Computed values

ZnFe6Ge in P-6m2, no. 187 / r²SCAN / plasma frequency ωp 4.32 eV / r.m.s. Fermi speed 4.20 ×10⁵ m/s / product of resistivity and mean free path 13.4 ×10⁻¹⁶ Ω m² / smallest principal plasma frequency 3.80 eV / ħω_p (max) 5.22 eV / product of resistivity and electron mean free path along the most favourable axis 10.1 ×10⁻¹⁶ Ω m²
Pt5Mn3 in P2/m, no. 10, under biaxial strain of -0.5% in the (001) plane / r²SCAN / near-Fermi-level density of states (DOS, window half-width ≈ 0.4 eV) 0.513 states/eV per atom / largest atomic spin magnetic moment 3.956 μ_B
Ba2Mg6Zn in C2/m / r²SCAN / abs(CQ) for Zn 8.60 MHz / highest Zn NQR frequency 2.32 MHz
Bi3TlO4Br2 in Amm2, no. 38 / r²SCAN / energy above the ground-state hull 9 meV atom⁻¹ / cohesive energy 3.52 eV per atom / theoretical density 8.21 g/cm³ / formation energy with SOC -1.077 eV per atom
Nb2Mn4O9 in P-3c1, no. 165 / r²SCAN / bulk modulus B0 155 GPa; vs observed: bulk modulus = 145.9 GPa (powder, high-pressure synchrotron XRD)
wurtzite GaAs in P63mc, neutral Ga vacancy, Ga-rich / r²SCAN / formation energy of the unrelaxed defect 3.82 eV
Ru2Zn3Sn2 in Pnma, (100) surface, ending in ZnSn (out of RuZnSn2) over RuSn (out of RuZnSn2), Zn, RuZn, RuZn, Zn, RuZnSn2, RuZnSn2 and Zn / r²SCAN / azimuthally averaged tensile surface stress 1.9 N/m
CoS2 (100) (Pa-3)/TiAl (110) (P4/mmm) interface, lattice match 2 / r2SCAN+rVV10 / W_sep 3.21 J m⁻² / shortest interatomic distance across the interface 2.30 Å / contact potential difference (CPD) 0.772 eV